{"compound": "GaLiS2", "space_group": "Pna2_1, #33", "method": "DFT-LDA", "cell parameter a [Å]": 6.428, "b-axis lattice constant [Å]": 7.714, "c [Å]": 6.136, "expt.": "a = 6.513, b = 7.863, c = 6.218 Å (orthorhombic Pna21, single crystal, X-ray diffraction, on the paper's own axes)"}
{"compound": "Fe3MoZr2", "space_group": "R-3m, #166", "system": "titanium substituting for zirconium, 1 in 12", "method": "r2SCAN meta-GGA", "cell parameter a [Å]": 5.075, "c [Å]": 12.55, "average nearest-neighbor distance at the 16-coordinate dopant site [Å]": 2.993, "change in cell volume per atom [%]": -0.868}
{"compound": "thorianite (O2Th)", "system": "at 12 GPa", "method": "r2SCAN meta-GGA", "cell parameter a [Å]": 5.504, "mass density [g/cm3]": 10.52, "average nearest-neighbor distance ⟨dNN⟩ [Å]": 2.383, "minimum first-shell distance around Th [Å]": 2.383, "distance from thorium to the furthest atom in its first coordination sphere [Å]": 2.383, "ΔV/V [%]": -5.201, "expt.": "O2Th (thorianite, Fm-3m) at ambient pressure: density 9.7 g/cm³ (mineral, specific gravity); O2Th (thorianite, fluorite type, Fm-3m) at ambient pressure: a = 5.595 Å"}
{"compound": "La10OSe14", "space_group": "I4_1/acd, #142", "method": "AM05", "cell parameter a [Å]": 15.789, "c [Å]": 20.861, "expt.": "a = 15.888, c = 21.014 Å (153 K, diffraction)"}
{"compound": "C3H5N3O8", "space_group": "Cmc21", "method": "rVV10", "cell parameter a [Å]": 14.06, "mass density [g/cm3]": 1.841, "average nearest-neighbor distance ⟨dNN⟩ [Å]": 1.191, "expt.": "a = 14.046, b = 9.607, c = 5.903 Å (293 K, diffraction, on the paper's own axes)"}
{"compound": "MgV2F12", "space_group": "I-42d", "method": "PBE+U", "cell parameter a [Å]": 7.555, "c [Å]": 15.85}
{"compound": "Ni2PtTi", "space_group": "P4/mmm, #123", "system": "+3% biaxial strain in the (001) plane", "method": "r2SCAN meta-GGA", "cell parameter a [Å]": 3.822, "c [Å]": 3.576, "mass density [g/cm3]": 11.46, "average nearest-neighbor distance ⟨dNN⟩ [Å]": 2.617, "minimum first-shell distance around Ti [Å]": 2.617, "distance from titanium to the furthest atom in its first coordination sphere [Å]": 2.702}
{"compound": "CN2OSr2", "space_group": "R-3m, #166", "method": "HSE06 hybrid DFT", "cell parameter a [Å]": 3.815, "c [Å]": 24.21, "mass density [g/cm3]": 3.775, "average nearest-neighbor distance ⟨dNN⟩ [Å]": 1.914}
{"compound": "Ga3N2P", "space_group": "Cmc2_1, #36", "method": "HSE06 hybrid DFT", "cell parameter a [Å]": 10.23, "b-axis lattice constant [Å]": 5.872, "c [Å]": 5.535, "mass density [g/cm3]": 5.356, "average nearest-neighbor distance ⟨dNN⟩ [Å]": 2.031, "shortest interatomic distance [Å]": 1.970}
{"compound": "perovskite NaO3Os", "method": "rVV10", "cell parameter a [Å]": 5.442, "b-axis lattice constant [Å]": 7.646, "c [Å]": 5.373, "expt.": "a = 5.384, b = 7.58, c = 5.328 Å (synchrotron powder XRD, on the paper's own axes)"}
{"compound": "IrMnTaTi", "system": "thin (110)-oriented layer, about 9 Å thick", "method": "DFT (PBEsol)", "cell parameter a [Å]": 4.331, "b-axis lattice constant [Å]": 6.125, "average nearest-neighbor distance ⟨dNN⟩ [Å]": 2.546, "thickness between the outermost atoms [Å]": 6.658}
{"compound": "Hf4In2N7Sc", "space_group": "C2/m, #12", "system": "lead substituting for indium, 1 in 4", "method": "r2SCAN meta-GGA", "cell parameter a [Å]": 14.19, "b-axis lattice constant [Å]": 3.238, "c [Å]": 8.030, "average nearest-neighbor distance at the 6-coordinate dopant site [Å]": 2.501, "change in cell volume per atom [%]": 2.994}
{"compound": "InS", "space_group": "R3m, #160", "system": "-3.6% biaxial strain in the (0001) plane", "method": "r2SCAN+D3(BJ)", "cell parameter a [Å]": 3.731, "c [Å]": 25.02, "mass density [g/cm3]": 4.852, "average nearest-neighbor distance ⟨dNN⟩ [Å]": 2.489, "minimum first-shell distance around S [Å]": 2.489, "distance from sulfur to the furthest atom in its first coordination sphere [Å]": 2.489, "expt.": "unstrained InS (orthorhombic, Pnnm): density 5.2 g/cm³ (298 K)"}
{"compound": "Hf4MoPd3", "space_group": "P4/mmm, #123", "method": "r2SCAN meta-GGA", "cell parameter a [Å]": 3.301, "c [Å]": 13.30, "mass density [g/cm3]": 12.93, "average nearest-neighbor distance ⟨dNN⟩ [Å]": 2.849, "shortest interatomic distance [Å]": 2.822}
{"compound": "Ag3AsS4", "space_group": "Pmn21", "system": "Bi substituting for As, 1 in 4", "method": "r2SCAN meta-GGA", "cell parameter a [Å]": 7.919, "b-axis lattice constant [Å]": 7.020, "c [Å]": 6.675, "average nearest-neighbor distance at the 4-coordinate dopant site [Å]": 2.497, "change in cell volume per atom [%]": 2.566}
{"compound": "In2Pd", "space_group": "Fm-3m, #225", "method": "r2SCAN meta-GGA", "cell parameter a [Å]": 6.406, "mass density [g/cm3]": 8.491, "average nearest-neighbor distance ⟨dNN⟩ [Å]": 2.774, "average bond length from In to its 4 closest atoms [Å]": 2.774}
{"compound": "Fe2Mn3NiPt2", "space_group": "Pmm2, #25", "system": "-1.5% biaxial strain in the (001) plane", "method": "DFT (PBEsol)", "cell parameter a [Å]": 2.845, "b-axis lattice constant [Å]": 5.618, "c [Å]": 6.102, "mass density [g/cm3]": 12.35, "average nearest-neighbor distance ⟨dNN⟩ [Å]": 2.452, "minimum first-shell distance around Pt [Å]": 2.595}
{"compound": "Ti2TaBi", "system": "(110) film, about 12 Å thick", "method": "DFT (PBEsol)", "cell parameter a [Å]": 4.909, "b-axis lattice constant [Å]": 6.093, "average nearest-neighbor distance ⟨dNN⟩ [Å]": 2.777, "thickness between the outermost atoms [Å]": 10.71}
{"compound": "As2Ta", "space_group": "C2/m, #12", "system": "-2% biaxial strain in the (001) plane", "method": "r2SCAN meta-GGA", "cell parameter a [Å]": 9.181, "b-axis lattice constant [Å]": 3.354, "c [Å]": 7.819, "mass density [g/cm3]": 10.42, "average nearest-neighbor distance ⟨dNN⟩ [Å]": 2.574, "minimum first-shell distance around Ta [Å]": 2.656, "expt.": "As2Ta (C2/m): a = 9.329, b = 3.385, c = 7.753 Å (powder XRD, on the paper's own axes); unstrained As2Ta (NbAs2 type, C2/m): density 10.34 g/cm³ (X-ray density, X-ray diffraction)"}
{"compound": "Na", "space_group": "Im-3m", "method": "vdW-DF-cx", "cell parameter a [Å]": 4.259, "expt.": "a = 4.28 Å"}
{"compound": "MoNb2V3", "space_group": "R-3m, #166", "system": "-1% biaxial strain in the (0001) plane", "method": "r2SCAN meta-GGA", "cell parameter a [Å]": 5.072, "c [Å]": 12.48, "mass density [g/cm3]": 7.788, "average nearest-neighbor distance ⟨dNN⟩ [Å]": 2.683, "minimum first-shell distance around Nb [Å]": 2.974, "distance from niobium to the furthest atom in its first coordination sphere [Å]": 3.112}
{"compound": "Al2AsGaIn3N5", "space_group": "Cm, #8", "system": "-1% uniaxial strain along [010]", "method": "r2SCAN meta-GGA", "cell parameter a [Å]": 13.09, "b-axis lattice constant [Å]": 3.370, "c [Å]": 8.340, "mass density [g/cm3]": 5.784, "average nearest-neighbor distance ⟨dNN⟩ [Å]": 2.036, "minimum first-shell distance around Ga [Å]": 2.030}
{"compound": "Be2Cd3SSe4", "space_group": "I-4m2, #119", "method": "HSE06 hybrid DFT", "cell parameter a [Å]": 3.938, "c [Å]": 29.64, "mass density [g/cm3]": 5.081, "average nearest-neighbor distance ⟨dNN⟩ [Å]": 2.437, "minimum first-shell distance around Se [Å]": 2.288, "distance from selenium to the furthest atom in its first coordination sphere [Å]": 2.616}
{"compound": "AgLa2OP2", "space_group": "C2/m, #12", "method": "HSE06 hybrid DFT", "cell parameter a [Å]": 15.21, "b-axis lattice constant [Å]": 4.341, "c [Å]": 10.16, "mass density [g/cm3]": 6.091, "average nearest-neighbor distance ⟨dNN⟩ [Å]": 2.398, "angle β between the conventional lattice vectors a and c [deg]": 131.1}